Calculations on ZnSe with DFT (LDA) yield a theoretical smallest valence-to-conduction band gap at the same k-point of 1.096 eV. When it is measured, the band gap is 2.8 eV (0 K).
With DFT (r2SCAN), we obtain for AgYOS in Pmm2 (constrained to the KYOS lattice) a theoretical bandgap of 0.3 eV.
Calculations on PbBiTe4 in P-3m1 with hybrid DFT (HSE06) yield a theoretical Eg (direct) of 0.77 eV.
Calculations on β-HgS in F-43m with DFT (PBEsol) yield a G_VRH of 15.88 GPa, a modulus of elasticity (Hill average) of 43.79 GPa, a C11 of 71.15 GPa, a C12 of 54.71 GPa, a C44 of 24.63 GPa and a Voigt-Reuss-Hill Poisson ratio ν_VRH of 0.379. As measured, HgS (F-43m) has a C11 of 81.3 GPa (cubic), a C12 of 62.2 GPa (β, 300 K) and a C44 of 26.4 GPa (cubic).
Calculations on Ga3P2As in P3m1 with DFT (PBEsol) yield a CBM effective mass of 0.09 mₑ.
Calculations on calcite-type AlBO3 with r2SCAN, at 300 K with vibrations yield a vibrationally corrected r²SCAN volume at 300 K of 8.01 Å^3/atom. Experimentally, AlBO3 (R-3c) has a volume of 7.91 Å³/atom (diffraction).
Calculations on C in Fd-3m (under biaxial strain of +1.6% in the (001) plane) with PBE0 yield a theoretical bandgap of 5.5 eV. Measurements on C (diamond, Fd-3m) find a band gap of 5.45 eV (undoped).
With MACE-MPA-0 (machine-learned potential), we obtain for NbRhCo2 in P4/mmm a bulk modulus B0 of 247 GPa.
Calculations on AlB2-type MgB2 in P6/mmm (-1.6% biaxial strain in the (11-20) plane) with PET-OMat-S (machine-learned potential) (remark: without LO-TO splitting) yield a highest optical phonon frequency at Γ of 699 1/cm.
Calculations on VSiF6 in R-3 with r2SCAN+U (remark: the magnetic order is undecided) yield a maximum magnetic moment on an individual atom of 2.31 Bohr magnetons, a saturation magnetization of 0.38 T and an energy of the lowest non-ferromagnetic order relative to the ferromagnetic state of 0.0 meV per magnetic atom.
With r2SCAN+rVV10, we obtain for Ag2Fe2Cr3O13 in C2 a theoretical bandgap of 1.4 eV.
With r2SCAN+rVV10, we obtain for Hg2ReO4(OH) in P-1 a calculated density of 7.54 g/cm³, a decomposition energy ΔEd (compound minus competing phases) of 10 meV per atom and a cohesive energy of the solid of 4.08 eV per atom.
Calculations on InNbO3 in R3m with DFT (r2SCAN) yield a CBM effective mass of 1.74 mₑ.
With DFT (PBEsol), we obtain for beta-LiPb in Pm-3m a ΔHf of -0.3 eV per atom. As measured, it has a formation enthalpy of -61.2 kJ/mol (β-brass type, 298 K).
Calculations on Ni3CdN in Pm-3m (+3% biaxial strain in the (001) plane) with AM05 yield a cell volume per atom of 11 Å^3/atom. In the lab, unstrained Ni3CdN (Pm-3m) shows a volume of 11.40 Å³/atom (diffraction).
With DFT (r2SCAN), we obtain for half-Heusler YbAuBi (spin polarization neglected) a cell volume per atom of 27 Å^3/atom. Measurements on YbAuBi (F-43m) find a volume of 26.74 Å³/atom (diffraction).